monoclinic AgSbO3 (C2/m) by hybrid DFT (HSE06) → calculated direct gap Eg,dir 1.922 eV; vs experimental value: AgSbO3 (Fd-3m): band gap = 2.3 eV (powder, spectroscopic ellipsometry)
tetragonal La2Pd3AuAs4 (lanthanum palladium gold arsenide) (P-4m2) by DFT (r2SCAN) → crystal density 9.01 g/cm³